crystal & space group & system & method & remark & result & measured \\
\hline
Ce5AgSn3 & P63/mcm, No. 193 & - & r²SCAN & - & energy above hull 14 meV/atom; cohesive energy 4.28 eV/atom; states at Fermi level 0.71 per eV per atom; unenhanced Sommerfeld coefficient 14.94 mJ/(mol K²); density 7.24 g/cm³; formation energy with spin-orbit coupling -0.670 eV/atom & - \\
GdCo3P2 & Pmmn, No. 59 & - & r²SCAN & - & energy above hull 8 meV/atom; cohesive energy 5.01 eV/atom; states at Fermi level 0.49 per eV per atom; unenhanced Sommerfeld coefficient 6.90 mJ/(mol K²); density 8.36 g/cm³ & - \\
Lu5Ru2O12 & C2/m & - & r²SCAN & - & vibrational entropy (50 K) 27 J/(mol K); vibrational entropy (100 K) 101 J/(mol K); vibrational entropy (200 K) 255 J/(mol K); vibrational entropy (298 K) 388 J/(mol K); vibrational entropy (600 K) 674 J/(mol K); vibrational entropy (1000 K) 906 J/(mol K) & - \\
Sr2CoGa3 & P63/mmc, No. 194 & - & r²SCAN & - & energy above hull 176 meV/atom; cohesive energy 3.10 eV/atom; states at Fermi level 0.47 per eV per atom; unenhanced Sommerfeld coefficient 6.60 mJ/(mol K²); density 5.64 g/cm³ & - \\
ordered NbSe1.5S0.5 & P-6m2, No. 187 & - & r2SCAN+rVV10 & - & energy above hull 14 meV/atom; cohesive energy 5.17 eV/atom; states at Fermi level 0.33 per eV per atom; unenhanced Sommerfeld coefficient 2.37 mJ/(mol K²); density 5.75 g/cm³ & - \\
SrIr3Ga4 & P4/mmm & - & r²SCAN & - & energy above hull 99 meV/atom; cohesive energy 4.83 eV/atom; states at Fermi level 0.45 per eV per atom; unenhanced Sommerfeld coefficient 8.56 mJ/(mol K²); density 10.65 g/cm³; formation energy with spin-orbit coupling -0.502 eV/atom & - \\
Ba3Pd8Bi & R3m, No. 160 & - & r²SCAN & - & energy above hull 82 meV/atom; cohesive energy 3.92 eV/atom; states at Fermi level 0.59 per eV per atom; unenhanced Sommerfeld coefficient 16.7 mJ/(mol K²); density 9.58 g/cm³; formation energy with spin-orbit coupling -0.487 eV/atom & - \\
ScCd3 & P63/mmc, No. 194 & - & r²SCAN & - & energy above hull 0.0 meV/atom; cohesive energy 2.05 eV/atom; states at Fermi level 0.56 per eV per atom; unenhanced Sommerfeld coefficient 5.32 mJ/(mol K²); density 7.52 g/cm³ & - \\
SrIr2B2 & Fddd & - & r²SCAN & - & isochoric heat capacity (50 K) 25.5 J/(mol K); isochoric heat capacity (100 K) 56.5 J/(mol K); isochoric heat capacity (200 K) 86.0 J/(mol K); isochoric heat capacity (298 K) 101.5 J/(mol K); isochoric heat capacity (600 K) 117.5 J/(mol K); isochoric heat capacity (1000 K) 122.0 J/(mol K) & - \\
Y8P3Te3S & R-3m & - & r2SCAN+rVV10 & - & energy above hull 64 meV/atom; cohesive energy 5.45 eV/atom; states at Fermi level 0.39 per eV per atom; unenhanced Sommerfeld coefficient 13.7 mJ/(mol K²); density 5.12 g/cm³; formation energy with spin-orbit coupling -1.713 eV/atom & - \\
Ca3ScSn12 & P4/mmm & - & r²SCAN & - & energy above hull 71 meV/atom; cohesive energy 3.41 eV/atom; states at Fermi level 0.32 per eV per atom; unenhanced Sommerfeld coefficient 12.2 mJ/(mol K²); density 6.35 g/cm³; formation energy with spin-orbit coupling -0.323 eV/atom & - \\
Ta5Nb4 & Fmmm, No. 69 & - & r²SCAN & - & energy above hull 3 meV/atom; cohesive energy 7.28 eV/atom; states at Fermi level 1.26 per eV per atom; unenhanced Sommerfeld coefficient 26.82 mJ/(mol K²); density 13.07 g/cm³; formation energy with spin-orbit coupling -0.007 eV/atom & - \\
CsO3I & R3m, No. 160 & - & PBEsol & - & entropy at 298.15 K 161.35 J/(mol K) & CsO3I (phase not stated): standard entropy = 40 cal/(mol K) (298 K) \\
a-La0.59Hf0.31Pb0.05Te0.05O1.655 & - & - & r2SCAN+rVV10 & a learned potential made the glass & vibrational entropy at 300 K 3.01 k_B per atom; zero-point energy 54.4 meV/atom & - \\
La7Y24GaO48 & R-3, No. 148 & element: Ga & r2SCAN, harmonic & - & ratio of the lowest phonon gap's upper edge to its lower (1 if there is no gap) by r2SCAN 1.05; zero-point energy by r2SCAN 56.3 meV per atom; vibrational entropy at 298 K by r2SCAN 1712 J/(mol K); mean frequency of Ga's vibrations by r2SCAN 173 cm⁻¹; mean force constant of Ga by r2SCAN 151 N/m; root-mean-square displacement of Ga along one axis at 0 K by r2SCAN 0.0408 Å & - \\
NaBaBO3 & C2/m, No. 12 & - & r²SCAN & - & vibrational entropy (50 K) 11.4 J/(mol K); vibrational entropy (100 K) 40.2 J/(mol K); vibrational entropy (200 K) 94.2 J/(mol K); vibrational entropy (298 K) 134.4 J/(mol K); vibrational entropy (600 K) 219.0 J/(mol K); vibrational entropy (1000 K) 289.2 J/(mol K) & - \\
LaSc2NiRh2Sn3 & Amm2, No. 38 & - & r²SCAN & - & energy above hull 94 meV/atom; cohesive energy 4.91 eV/atom; states at Fermi level 0.45 per eV per atom; unenhanced Sommerfeld coefficient 9.45 mJ/(mol K²); density 7.90 g/cm³; formation energy with spin-orbit coupling -0.768 eV/atom & - \\
V6FeAl & Amm2 & - & r²SCAN & - & energy above hull 86 meV/atom; cohesive energy 4.63 eV/atom; states at Fermi level 0.76 per eV per atom; unenhanced Sommerfeld coefficient 14.32 mJ/(mol K²); density 6.13 g/cm³ & - \\
Y2NiAl7 & I41md, No. 109 & - & r²SCAN & - & energy above hull 76 meV/atom; cohesive energy 4.27 eV/atom; states at Fermi level 0.23 per eV per atom; unenhanced Sommerfeld coefficient 5.3 mJ/(mol K²); density 3.79 g/cm³ & - \\
ScCuAs2 & P4/nmm, No. 129 & - & r²SCAN & - & energy above hull 14 meV/atom; cohesive energy 4.20 eV/atom; states at Fermi level 0.20 per eV per atom; unenhanced Sommerfeld coefficient 1.92 mJ/(mol K²); density 6.35 g/cm³ & - \\
TiCu2Ga5 & I4/mmm, No. 139 & - & PBEsol+DMFT & - & electronic heat capacity coefficient γ 3.904 mJ/(mol K²) & - \\
Ti6Sn5 & P63/mmc & double counting: fixed, bands: r2scan, kelvin: 600 & r2SCAN+DMFT at 600 K with a fixed double counting & - & magnetic ions' share of the states at the poorer edge of the gap by DMFT, taken as 0 if there is no gap or a wide band sets it 0.00 %; electronic heat capacity coefficient by DMFT 32 mJ/(mol K²) & Ti6Sn5 (P63/mmc): Sommerfeld coefficient = 40 mJ/(mol K²) (at a low temperature, from the heat capacity) \\
Ba3V2O3S4 & P63, No. 173 & - & r²SCAN & - & volume at 300 K 22.71 Å³/atom; density at 300 K 4.21 g/cm³; static bulk modulus 49 GPa; bulk modulus at 0 K 48 GPa; bulk modulus at 300 K 46 GPa; heat capacity at constant pressure at 300 K 264 J/(mol K) & volume = 22.12 Å³/atom (293 K, diffraction) \\
BaPtIn4 & Pmma, No. 51 & - & r²SCAN & - & energy above hull 53 meV/atom; cohesive energy 3.47 eV/atom; states at Fermi level 0.28 per eV per atom; unenhanced Sommerfeld coefficient 3.90 mJ/(mol K²); density 8.29 g/cm³; formation energy with spin-orbit coupling -0.578 eV/atom & - \\